{"formula": "CsScInCl₆", "sg": "P312, trigonal", "xc": "r2SCAN+rVV10", "hull distance [meV per atom]": 118, "cohesive energy [eV/atom]": 3.74, "density [g/cm^3]": 2.75}
{"formula": "Ag₇Pt", "sg": "Fm3̄m, cubic", "xc": "DFT (PBEsol)", "resistivity ρ at 300 K [uOhm cm]": 2.5}
{"formula": "Ga₂AlPAs₂", "sg": "Imm2, orthorhombic", "case": "(0 1 0) face, thickness t = 7.9 Å", "xc": "r2SCAN meta-GGA", "γ_surf [J m-2]": 0.82}
{"formula": "TaF5", "sg": "C2/m", "xc": "r2SCAN+rVV10", "stiffness coefficient c44 [GPa]": 17.5, "stiffness coefficient c55 [GPa]": 15.2, "stiffness coefficient c66 [GPa]": 20.2, "stiffness coefficient c15 [GPa]": -2.9, "stiffness coefficient c25 [GPa]": 1.7, "stiffness coefficient c35 [GPa]": -6.0}
{"formula": "Ba8Sr6Ni", "sg": "R-3", "xc": "r2SCAN meta-GGA", "magnetic moment at the Sr site [μB]": 0.04, "magnetic moment at the Ni site [μB]": 0.04}
{"formula": "CaH₄As₂O₈", "sg": "P1̄, triclinic", "xc": "r2SCAN meta-GGA", "remark": "has imaginary modes; without LO-TO splitting", "ω_max(Γ) [cm^-1]": 3538}
{"formula": "KTlSiSe₃", "sg": "C2/m, monoclinic", "xc": "r2SCAN+rVV10", "Se 4p orbital occupancy per atom": 4.6, "mean energy of the filled selenium 4p states measured from the valence band edge [eV]": -1.99}
{"formula": "amorphous Si94Zr6 oxynitride with 28% N", "xc": "r2SCAN+rVV10", "remark": "a learned potential made the glass", "harmonic vibrational heat capacity per unit mass at 100 K [J/g·K]": 0.218, "harmonic vibrational heat capacity per unit mass at 150 K [J/g·K]": 0.360, "harmonic vibrational heat capacity per unit mass at 200 K [J/g·K]": 0.485, "harmonic vibrational heat capacity per unit mass at 250 K [J/g·K]": 0.592, "harmonic vibrational heat capacity per unit mass at 300 K [J/g·K]": 0.682, "harmonic vibrational heat capacity per unit mass at 400 K [J/g·K]": 0.819}
{"formula": "BaIrSb₂", "sg": "Cmcm, orthorhombic", "case": "193Ir Mössbauer spectrum", "xc": "r2SCAN+rVV10", "Ir isomer shift relative to Ir metal [mm/s]": -0.18}
{"formula": "ZrAsP", "sg": "Pnma, orthorhombic", "xc": "r2SCAN meta-GGA", "optical reflectivity R at 450 nm [%]": 52, "optical reflectivity R at 550 nm [%]": 48, "optical reflectivity R at 633 nm [%]": 48, "optical reflectivity R at 650 nm [%]": 48}
{"formula": "Al₂O₃ (100) (C2/m) deposited on AgAlS₂ (101) (I4̄2d)", "xc": "r2SCAN+rVV10 with HSE06 band edges", "valence band offset of Al₂O₃ with respect to AgAlS₂ [eV]": -2.68, "conduction band offset of Al₂O₃ with respect to AgAlS₂ [eV]": 0.765}
{"formula": "NiTe", "sg": "R3m", "case": "(11-20) surface, 10.3 Å film", "xc": "optB88-vdW", "N(E) within ~0.2 eV of EF [states/eV per atom]": 0.616}
{"formula": "Sr₅Ta₄O₁₅", "sg": "P3̄m1, trigonal", "xc": "r2SCAN meta-GGA", "heat of formation [eV/atom]": -3.31}
{"formula": "CdSnP₂ (100) (I4̄2d) deposited on MgGeAs₂ (001) (I4̄2d), fit 3", "xc": "HSE06 hybrid DFT", "remark": "not checked against measurements", "valence band offset of CdSnP₂ with respect to MgGeAs₂ [eV]": -0.16, "conduction band offset of CdSnP₂ with respect to MgGeAs₂ [eV]": -0.48}
{"formula": "BiCoSeO₆", "sg": "P3̄1c, trigonal", "case": "at 300 kelvin", "xc": "r2SCAN+U", "median MFP of heat-carrying phonons [nm]": 13, "thermal-conductivity-weighted median phonon group velocity [km s⁻¹]": 2.5, "τ_median of heat-conducting phonons [ps]": 8.9}
{"formula": "amorphous Si4O5N2", "case": "interstitial Cu, mean over sites", "xc": "HSE06 hybrid DFT", "remark": "this method failed its lab check in oxides; a learned potential made the glass; HSE06 spreads holes too much in silica", "U_eff (q = +1) [eV]": 3.95, "U_eff (q = 0) [eV]": -1.00}
{"formula": "TaIr₂B₄", "sg": "Immm, orthorhombic", "case": "in the TaCo₂B₄ lattice", "xc": "r2SCAN meta-GGA", "⟨dNN⟩ [Å]": 1.935, "mean Ir-site bond distance (CN = 7) [Å]": 2.178}
{"formula": "BaMgGa₂", "sg": "Pnma, orthorhombic", "xc": "r2SCAN meta-GGA", "DOS(EF) [per eV per atom]": 0.56}
{"formula": "CaBi", "sg": "P4/mmm, tetragonal", "xc": "HSE06 hybrid DFT", "N(E) within ~0.4 eV of EF [states/eV per atom]": 0.297}
{"formula": "LiLa(CO₃)₂", "sg": "C2/c, monoclinic", "case": "at 300 kelvin", "xc": "r2SCAN meta-GGA", "ρc_v [MJ/(m³ K)]": 2.27}
{"formula": "RhBiSb", "sg": "P2₁/c, monoclinic", "xc": "r2SCAN meta-GGA", "ρλ product along the least favorable axis [×10⁻¹⁶ Ω m²]": 226}
{"formula": "Hf₂Si/Si (111), with Sb segregated at the interface", "xc": "r2SCAN with HSE06 band edges", "remark": "this method failed its lab check", "Schottky barrier Φn [eV]": 0.38, "Schottky barrier Φp [eV]": 0.74}
{"formula": "Sr₄Al₆O₁₂Se", "sg": "I4̄3m, cubic", "xc": "r2SCAN meta-GGA", "heat of formation [eV/atom]": -3.24}
{"formula": "In₄AlP₅", "sg": "Imm2, orthorhombic", "xc": "DFT (PBEsol)", "theoretical band gap [eV]": 0.96, "experiment": "Al0.2In0.8P (P63mc): band gap 1.8 eV (nanostructure, 300 K, broad cathodoluminescence peak assigned to the shell)"}